DFT results

formula, space group, case, functional, remark, result, measured
monoclinic SrTiSi₂O₇, C2, -, r²SCAN, -, ΔE_hull 59 meV atom⁻¹; cohesive energy per atom 6.42 eV atom⁻¹; density 3.86 g/cm^3, -
CeVI6, P-31m, -, r2SCAN+U+rVV10, -, ΔE_hull 53 meV atom⁻¹; density 4.90 g/cm^3; ΔH_f (incl. SOC) -1.064 eV atom⁻¹, -
P42/mnm SnO2(100) on Fm-3m BaO(100), -, -, r2SCAN+rVV10, -, work of separation (WoS) 0.618 J m-2; shortest interfacial contact distance 2.88 Å; interface dipole Δ 2.41 eV, -
1T-titanium diselenide, -, Cu at infinite dilution, r2SCAN+rVV10, it replaces Ti; with a chemical potential of -3.91 eV for the replaced atom, solution energy relative to the elemental solute 0.73 eV, -
trigonal barium tetragermanate (BaGe₄O₉), P321, -, r²SCAN, -, volume 13.3 Å3/atom, BaGe4O9 (P3): volume = 13.17 Å³/atom (diffraction)
Au(111) on Na2O(111) (antifluorite structure), -, -, r2SCAN+rVV10, this method failed a lab check: a work of adhesion's change between two substrates, "interfacial cleavage energy 0.66 J m-2; effective work of adhesion min(W_sep, 2γ_metal) 0.66 J m-2; Young–Dupré contact angle 118 °", -
rhombohedral ErMo₆Se₈, R3̄, -, r²SCAN, -, EFG V_zz (Mo) 3.26 ×10²¹ V/m²; Mo quadrupolar asymmetry parameter η_Q 0.93; Mo NQCC (absolute value) 1.73 MHz; highest-frequency Mo NQR line 0.464 MHz, -
rhombohedral Mn₃WO₆, R3̄, -, r2SCAN+U, -, shear modulus of elasticity 49 GPa; modulus of elasticity 133 GPa, -